DFT results

r²SCAN run on VWSn (space group I4/mmm) finished: single-crystal elastic constant C11 = 267 GPa, single-crystal elastic constant C12 = 111 GPa, single-crystal elastic constant C13 = 100 GPa, single-crystal elastic constant C33 = 223 GPa, single-crystal elastic constant C44 = 75.2 GPa, single-crystal elastic constant C66 = 88.2 GPa
HISS+SOC run on C12H30I4N2 (space group C2/m), at 6 GPa finished: calculated band gap = 2.79 eV
PET-OMat-S (machine-learned potential) run on Y2SiSe (space group P4/mmm) finished: lowest Γ-point phonon frequency excluding acoustic modes (imaginary reported as negative) = 91.30 1/cm
HSE06 run on tetradymite-type Bi2Te2Se (space group R-3m), Sn_Bi (remark: further charges may be stable) finished: trap level E_t − E_v (1−/1+) = 0.28 eV, trap depth E_c − E_t (1−/1+) = 0.42 eV
r²SCAN run on Ca2MnN3 (space group C2/c) finished: minimum Mn–N interatomic distance = 1.73 Å, minimum Ca–N interatomic distance = 2.41 Å
HSE06 run on thortveitite-type Sc2Ge2O7, +1.5% biaxial strain in the (100) plane, other dimensions held finished: lowest Γ-point phonon frequency excluding acoustic modes (imaginary reported as negative) = 67.21 1/cm
HSE06 + spin-orbit coupling run on WO3 (space group Pbcn), conduction electrons finished: maximum S²σ/τ at 300 K = 12 ×10¹⁰ W/(m K² s), maximum S²σ/τ at 600 K = 28 ×10¹⁰ W/(m K² s), maximum S²σ/τ at 900 K = 43 ×10¹⁰ W/(m K² s)
r2SCAN+rVV10 run on Ti–Ta–Nb–O glass (19.1 at.% Ti, 10.3 at.% Ta, 1.9 at.% Nb and 68.7 at.% O) (remark: a learned potential made the glass) finished: mass density (ρ) = 5.42 g/cc
r2SCAN+rVV10 with HSE06 band edges run on ruthenium aluminide (100) (Pm-3m)/silicon(100) (Fd-3m) Schottky contact (remark: this method failed a lab check: a barrier's change between two metals on one substrate) finished: n-type SBH = 0.60 eV, p-type SBH = 0.52 eV
r²SCAN run on Au8Al2Si (space group Immm) finished: real relative permittivity (n² − k²) at 633 nm = -11, imaginary part of the relative permittivity at 633 nm = 19
HSE06 + spin-orbit coupling run on LaInO3 (space group P6_3/mmc), free holes finished: 900 K Seebeck coefficient when doped to 1e+18 carriers per cubic centimeter = 889 μV K⁻¹, 900 K Seebeck coefficient when doped to 1e+19 carriers per cubic centimeter = 691 μV K⁻¹, 900 K Seebeck coefficient when doped to 1e+20 carriers per cubic centimeter = 492 μV K⁻¹, 900 K Seebeck coefficient when doped to 1e+21 carriers per cubic centimeter = 293 μV K⁻¹
r2SCAN with HSE06 band edges run on Ag2CdSiSe2S2 (space group C2), Ni_Cd finished: trap level E_t − E_v (1−/0) = 1.23 eV, trap depth E_c − E_t (1−/0) = 0.48 eV
r2SCAN+rVV10 run on Cs2AgSnCl6 (space group I4/mmm) finished: real relative permittivity (n² − k²) at 633 nm = 4.6, imaginary part of the relative permittivity at 633 nm = 0.96
r2SCAN + spin-orbit coupling run on Ca3ZnO4 (space group Pmn2_1), free holes finished: 900 K Seebeck coefficient when doped to 1e+18 carriers per cubic centimeter = 803 μV K⁻¹, 900 K Seebeck coefficient when doped to 1e+19 carriers per cubic centimeter = 604 μV K⁻¹, 900 K Seebeck coefficient when doped to 1e+20 carriers per cubic centimeter = 406 μV K⁻¹, 900 K Seebeck coefficient when doped to 1e+21 carriers per cubic centimeter = 202 μV K⁻¹
r2SCAN shifted to the HSE06 gap run on CaWO4 (space group P2_1/c) finished: long-wavelength limit of the optical refractive index n_∞ = 2.23, optical dielectric constant = 4.96, refractive index n (λ = 589 nm) = 2.34, optical anisotropy Δn in the long-wavelength limit = 0.120, 589 nm birefringence = 0.123, absorption threshold for vertical transitions at α = 1 μm⁻¹ = 2.83 eV [experiment: CaWO4 (I41/a): electronic permittivity 3.4 (in the basal plane); CaWO4 (scheelite, I41/a): refractive index 1.92 (at 589 nm, mean index), size of the birefringence 0.016 (single crystal, at 589 nm)]
r2SCAN+rVV10 run on Cs2LaLuS4 (space group P-3m1) finished: distance to the convex hull = 28 meV/atom, atomisation energy per atom = 4.97 eV per atom, calculated density = 4.94 g/cc
r2SCAN+rVV10 run on LaCoSn2Bi (space group P4/mmm) finished: ε″ (interband, 3 eV) = 17, ε″ (interband, 5 eV) = 7.1
r2SCAN+U run on FeSbO2F2 (space group C2/c) finished: phonon cutoff frequency = 734 1/cm, average phonon frequency = 308 1/cm, Debye temperature Θ_D based on the mean phonon frequency ⟨ω⟩ = 591 K, largest gap in the vibrational density of states (VDOS) = 0 1/cm, vibrational energy at 0 K = 57.3 meV/atom, gravimetric heat capacity at constant volume (298 K) = 0.492 kJ/(kg K)
r2SCAN+U run on CeIn2GaCl6 (space group P2_1/c) finished: Ce magnetic moment = 0.99 Bohr magnetons
r²SCAN run on MnRh2Zn6 (space group C2/m) (remark: metallic, and in good metals electrons carry most of the heat) finished: Pugh's ductility index (B/G) = 2.63, v_l = 4.75 km/s, shear-wave speed c_s = 2.38 km/s, average acoustic velocity = 2.67 km/s, Debye characteristic temperature = 332 K, minimum phonon thermal conductivity = 0.92 W/mK
PBEsol run on CrS (space group P6_3/mmc) (remark: not the ground state) finished: volume = 13.4 Å^3/atom [experiment: volume 14.81 Å³/atom (diffraction)]
HSE06 run on wurtzite AlN (space group P63mc), Fe on Al's site finished: trap level E_t − E_v (0/1+) = 0.41 eV, trap depth E_c − E_t (0/1+) = 5.18 eV, trap level E_t − E_v (1−/0) = 3.40 eV, trap depth E_c − E_t (1−/0) = 2.20 eV [experiment: AlN (P63mc): defect level above the valence band 3 eV (polycrystal, for Fe, acceptor, (-/0) transition, photoluminescence excitation spectroscopy)]
r²SCAN run on fluorite CaF2, +1% biaxial strain in the (110) plane finished: lowest Γ-point phonon frequency excluding acoustic modes (imaginary reported as negative) = 245.2 1/cm, κ_l,avg (300 K) = 9.555 W/mK, direction-averaged lattice contribution to the thermal conductivity at 300 K with every element isotopically pure = 9.604 W/mK [experiment: unstrained CaF2 (cubic, Fm-3m): thermal conductivity 9.71 W/(m K) (single crystal, 309 K)]
r²SCAN run on Na2ReO3 (space group P6_3/mcm) finished: valence-band separation E_v1 − E_v2 = 0.00 eV
r2SCAN+U run on Ba3Ni6V2O8(AsO4)4 (space group P1) finished: 300 K effective density of valence-band states N_V = 6.4e+20 per cm³, separation of the two highest valence bands in the VBM spin channel = 0.01 eV, energy distance to the opposite-spin VBM = 0.01 eV
PBEsol run on K3RbCdP2 (space group R3m) finished: volume = 36.2 Å^3/atom
r²SCAN run on CaSnO3 (space group R-3c) finished: calculated band gap = 3.15 eV [experiment: CaSnO3 (Pnma): band gap 4.6 eV (powder, diffuse reflectance)]
r²SCAN run on CaPuO2I (space group P2_1/m) finished: enthalpy of formation = -2.92 eV per atom
r2SCAN+U run on Ca3Mo2Si3O12 (space group Ia-3d) finished: magnitude of e²qQ/h at the O site = 4.00 MHz, highest ν_NQR(O) = 1.14 MHz
HSE06 + spin-orbit coupling run on BaBiSe2F (space group P4/nmm), holes finished: 300 K Seebeck coefficient when doped to 1e+18 carriers per cubic centimeter = 536 μV K⁻¹, 300 K Seebeck coefficient when doped to 1e+19 carriers per cubic centimeter = 338 μV K⁻¹, 300 K Seebeck coefficient when doped to 1e+20 carriers per cubic centimeter = 137 μV K⁻¹, 300 K Seebeck coefficient when doped to 1e+21 carriers per cubic centimeter = 41 μV K⁻¹
r²SCAN run on KH5 (space group Imm2) finished: m_e* along c = 0.42 mₑ, electron m* (∥ a) = 0.52 mₑ, electron effective mass m_e* along the b direction = 0.85 mₑ
r2SCAN+rVV10 run on Ba2TiSe5 (space group P2_1/c) finished: conduction-band density-of-states effective mass = 9.4 mₑ, N_c at 300 K = 7.3e+20 per cm³, energy separation between the two lowest conduction bands = 0.00 eV, effective mass of holes = 1.7 mₑ, m*_DOS,h = 4.1 mₑ, 300 K effective density of valence-band states N_V = 2.1e+20 per cm³